DFT results

compound	space group	system	theory	remark	result	experimental value
Sr2IrO4	I41/acd	neutral O vacancy	r2SCAN	-	change of the net moment by a vacancy 0.23 μB	-
orthorhombic K2SnBi	Pbcm, #57	-	r2SCAN+rVV10	-	mean Bader basin volume (K) 24.0 Å³; mean Bader basin volume (Sn) 42.8 Å³; mean Bader basin volume (Bi) 54.9 Å³	-
Al2AsSb	Pm	-	WC	-	theoretical widest gap near the Fermi level 0.566 eV; theoretical gap between filled and empty levels 0.566 eV	-
LaRuGa3	Pm-3m	-	r2SCAN	-	interband ε2 (3 eV) 17; interband ε2 (5 eV) 9.0	-
Zr3Zn3C	Fd-3m	-	r2SCAN	-	mean linear thermal expansion at 300 K 9.9 ppm/K; mean linear thermal expansion from 300 to 1000 K 10.8 ppm/K; fully quasi harmonic thermal expansion at 300 K 10.4 ppm/K; electrons part of thermal expansion 0.2 ppm/K; mean Gruneisen parameter at 300 K 1.65; thermal pressure at 300 K 3.9 MPa/K	-
monoclinic Ru2Ir3Co2	C2/m, #12	-	PET-OMat-S (machine-learned potential)	-	bulk modulus 255 GPa	-
tetragonal SrZrSb	I4/mmm, #139	(001) in-plane biaxial strain of +3.6%	r2SCAN	-	density of states within about 0.2 eV of the Fermi level 0.998 states/eV per atom; energy relative to the unstrained cell 21.09 meV/atom; mean in-plane stress, positive in tension 3.007 GPa	-
rhombohedral Hf3NbV8	R3m, #160	-	r2SCAN	-	states at the Fermi level per eV per atom of its element (Hf 5d) 1.50; states at the Fermi level per eV per atom of its element (Nb 4d) 0.93; states at the Fermi level per eV per atom of its element (V 3d) 1.35	-
monoclinic GeIrS	P2_1/c, #14	(010) surface plane	r2SCAN	-	surface energy 1.46 J/m2	-
orthorhombic ScIrZn2	Pmmn, #59	-	r2SCAN	-	elastic constant (C11) 245 GPa; elastic constant (C12) 117 GPa; elastic constant (C13) 84.2 GPa; elastic constant (C22) 196 GPa; elastic constant (C23) 106 GPa; elastic constant (C33) 184 GPa	-
aluminum nitride (AlN)	-	vacancy-assisted diffusion of substitutional hafnium on aluminum sites, q = -2	HSE06	-	migration barrier (in all three dimensions) 2.93 eV; top of the highest hop in which the guest moves 1.12 eV	-
β-MoSi2	P6222	-	r2SCAN	-	rms displacement at 298 K (Mo, c) 0.048 Å; rms displacement at 298 K (Mo, perpendicular to c) 0.046 Å; rms displacement at 298 K (Si, c) 0.060 Å; rms displacement at 298 K (Si, perpendicular to c) 0.062 Å	-
monoclinic Ba8Ga2Ge	C2/m, #12	-	r2SCAN	-	bulk modulus 14 GPa	-
cubic HfTiMnCo	F-43m, #216	-	r2SCAN	-	absorption of a small sphere in water (400 to 700 nm) 9.1 μm²/μm³; absorption of a small sphere in water (700 to 1350 nm) 4.4 μm²/μm³	-
LaNi2Cu3	P6/mmm	-	r2SCAN	-	quadrupole coupling size (Ni) 9.59 MHz; highest NQR line (Ni) 4.80 MHz; field gradient Vzz (Cu) 5.28 ×10²¹ V/m²; field gradient's asymmetry (Cu) 0.63; quadrupole coupling size (Cu) 28.1 MHz; highest NQR line (Cu) 14.9 MHz	-
P42/mnm GeO2(100) on P-421m BaSe3(100)	-	-	r2SCAN+rVV10	-	work of separation 0.69 J/m²; shortest distance across 2.60 Å; interface dipole 1.20 eV	-
tetragonal Ti2CrPt2CuAl2	P-4m2, #115	-	r2SCAN	-	states at Fermi level with spin-orbit coupling 0.35 per eV per atom; cohesive energy with spin-orbit coupling 4.97 eV/atom	-
hexagonal ordered Mg0.5Zn0.5O	P-6m2, #187	under an applied pressure of 3 GPa	PET-OMat-S (machine-learned potential)	-	mean lattice thermal conductivity at 300 K 27.57 W/(m K); lattice thermal conductivity across the c axis at 300 K 22.00 W/(m K); lattice thermal conductivity along the c axis at 300 K 38.72 W/(m K); mean lattice thermal conductivity at 300 K with a single isotope of each element 28.74 W/(m K)	-
Sr2CmOsO6	P21/c	-	r2SCAN	-	mean Bader charge (Sr) 1.62 e; mean Bader charge (Cm) 2.06 e; mean Bader charge (Os) 2.32 e; mean Bader charge (O) -1.27 e	-
HgZnSSe	P63mc	-	LDA	-	elastic constant C33 115.1 GPa; elastic constant C44 13.85 GPa; Poisson's ratio (Hill average) 0.389; longitudinal speed of sound in a polycrystal 3.717 km/s; transverse speed of sound in a polycrystal 1.588 km/s; elastic Debye temperature 186.6 K	-
orthorhombic ordered BaTe0.8Se0.2	Immm, #71	-	r2SCAN+rVV10	without LO-TO splitting	highest zone-center phonon 133 cm-1	-
rhombohedral CoSn	R-3m, #166	double counting: fixed, bands: pbesol, kelvin: 600	PBEsol+DMFT at 600 K with a fixed double counting, paramagnetic	-	paramagnet's gap by DMFT 0.0 eV; mass enhancement by DMFT 1.82; electronic heat capacity coefficient γ by DMFT, per formula unit 14.8 mJ/(mol K²); paramagnet's largest lasting local moment along one axis by DMFT 0.53 μB; largest instantaneous local moment along one axis by DMFT 1.50 μB	CoSn (P6/mmm): band gap 0 eV (metallic, no gap)
tetragonal ZrPd15In4	P4/mmm, #123	-	r2SCAN	-	volume 16.0 Å³/atom	-
monoclinic Ca2P6O17	P2_1, #4	-	r2SCAN shifted to the HSE06 gap	-	onset of direct absorption at 1 per μm 8.15 eV; theoretical onset above band gap 0.77 eV; onset of direct absorption at 10 per μm 9.29 eV; direct absorption at 589 nm 0.00 per μm; efficiency of an ideal solar cell 0.5 μm thick by direct absorption 0.0 %	-